Computed values

Experimentally, unstrained TiSi2 (Fddd) has a volume of 14.14 Å³/atom (diffraction). C54 TiSi2 in Fddd, No. 70 ([010] axis strained uniaxially by -0.75%) was studied in DFT (r2SCAN), where its volume equals 13.9 Å^3/atom.

NaAsF6 in C2, No. 5 was studied in DFT (r2SCAN), where its volume equals 14.2 Å^3/atom.

Within r²SCAN+D4, POCl3 in Pnma, No. 62 is found to have a volume of 25.7 Å^3/atom.

Sr2Co2O5 in Cmmm, No. 65 was studied in r²SCAN+U, where its ρ equals 5.46 g cm⁻³ and its signed distance to the hull of all other phases (positive above) equals 46 meV per atom.

MgZnSi in F-43m, No. 216 was studied in DFT (r2SCAN), where its calculated band gap E_g equals 0.00 eV.

When unstrained CuGaO2 (R-3m) is measured, the density is 6.034 g/cm³ (X-ray). When unstrained CuGaO2 (R-3m) is measured, a = 3.028, c = 17.112 Å (diffraction). Within DFT-PBEsol, 3R-CuGaO2 ([0001] axis strained uniaxially by +2.4%) is found to have an a of 2.953 Å, a lattice parameter c of 17.55 Å, a ρ of 6.210 g cm⁻³, an average nearest-neighbor distance of 1.910 Å, a minimum distance from O to its nearest neighbors of 1.880 Å and a first-shell O bond distance (max.) of 2.000 Å.

Li3ClF6 in Cmmm was studied in hybrid DFT (HSE06), where its volume equals 12.2 Å^3/atom.

Within hybrid DFT (HSE06), elpasolite-type K2NaGaF6 in Fm-3m is found to have a calculated lowest direct bandgap of 8.83 eV.

When ZnS (zincblende, F-43m) at ambient pressure is measured, the hole mass is 0.59 m_e (300 K). Within PBEsol+D3, zinc-blende ZnS in F-43m (at 12 GPa) is found to have a harmonic mean of the directional hole effective masses of 0.369 m0.

Within DFT (r2SCAN), LaRhH6 in R-3m, No. 166 is found to have a net magnetic moment μ of 0.00 μB/atom.

K4ZnP2 in R-3m, No. 166 was studied in DFT (r2SCAN), where its ρ equals 1.97 g cm⁻³ and its crystal binding energy relative to isolated atoms equals 2.19 eV/atom.

GdWRu4Si3 in P4/nmm was studied in DFT (r2SCAN), where its volume equals 15.4 Å^3/atom.

Ir2Se2BrCl in Pmc21 was studied in r²SCAN+rVV10, where its ρ equals 8.23 g cm⁻³ and its crystal binding energy relative to isolated atoms equals 4.33 eV/atom.

Experimentally, V2O5 (Pmmn) has a density of 3.35 g/cm³ (298 K) and a cohesive energy of 5.68 eV per atom (atomization enthalpy at 298 K, from measured heats, thermochemical cycle). V2O5 in Pmna, No. 53 was studied in r²SCAN+rVV10, where its ρ equals 3.55 g cm⁻³, its signed distance to the hull of all other phases (positive above) equals 39 meV per atom and its crystal binding energy relative to isolated atoms equals 5.91 eV/atom.

Cs2Sn2O3 in Pmmn, No. 59 was studied in r²SCAN+rVV10, where its ΔH_f equals -1.62 eV/atom.

Within DFT-PBE, Cs3BiTe4 in Cmc2_1, No. 36 is found to have a volume of 51.5 Å^3/atom.